Ac$_2$GdI$_2$KO$_4$ (space group No. 123) | an estimate of Ce³⁺'s light (PBEsol ΔSCF and a learned potential's force constants) | estimated Stokes shift for trivalent cerium: 0.63 eV | estimated FWHM of each of the two Ce³⁺ emission bands at 300 K: 340 meV
strontium aluminum sulfide (SrAl$_2$S$_4$) (space group No. 66) | an estimate of Ce³⁺'s light (r²SCAN+U ΔSCF and a learned potential's force constants) | estimated Stokes shift for trivalent cerium: 0.07 eV | estimated FWHM of each of the two Ce³⁺ emission bands at 300 K: 102 meV